Computed values

Task: estimate the DFT-r2SCAN result for Cs2LiInSb2 (Ibam).
Answer: E_g (r2SCAN, no SOC) 0.79 eV

Q: What does DFT-r2SCAN give for Ca3ThZr2N6 (C2/m)?
A: The E_g (r2SCAN, no SOC) is 1.21 eV.

Task: estimate the DFT-r2SCAN result for In4IBr3 (Cmmm).
Answer: E_g (r2SCAN, no SOC) 1.07 eV

Q: What does DFT-r2SCAN give for Lu15YO24 (C2)?
A: The E_g (r2SCAN, no SOC) is 4.09 eV.

Task: estimate the DFT-r2SCAN result for ZnAl2Se2S2 (C2).
Answer: E_g (r2SCAN, no SOC) 3.01 eV

Task: estimate the DFT-r2SCAN result for Na4PbF6 (Cmcm).
Answer: E_g (r2SCAN, no SOC) 5.26 eV

Q: What does DFT-r2SCAN give for BiOF (P21/c)?
A: The E_g (r2SCAN, no SOC) is 3.74 eV.
Measurements on BiOF (P4/nmm) find an optical gap of 3.67 eV (from a Tauc plot for an indirect gap, at an unstated temperature, by diffuse reflectance, on a powder).

Task: estimate the DFT-r2SCAN result for C17H17NO3 (P21/m).
Answer: E_g (r2SCAN, no SOC) 2.17 eV